DFT results

| Crystal | Space group | measured | Theory | Result |
|---|---|---|---|---|
| cubic Laves phase TaCo₂ | - | - | revTPSS | spin moment per Co atom 0.36 Bohr magnetons |
| Co2VGa | Fm-3m | - | LAK | spin moment per Co atom 1.55 Bohr magnetons; spin moment per V atom 0.18 Bohr magnetons |
| Heusler Co₂FeGe | Fm3̄m, cubic | ordered moment 2.56 μB (for Fe, 5 K, powder neutron diffraction) | PBE+D3 | spin moment per Co atom 1.38 Bohr magnetons; spin moment per Fe atom 2.81 Bohr magnetons |
| rock-salt CoO | - | ordered moment 3.8 μB (rock salt, for Co) | vdW-DF3-opt2 | spin moment per Co atom 2.30 Bohr magnetons |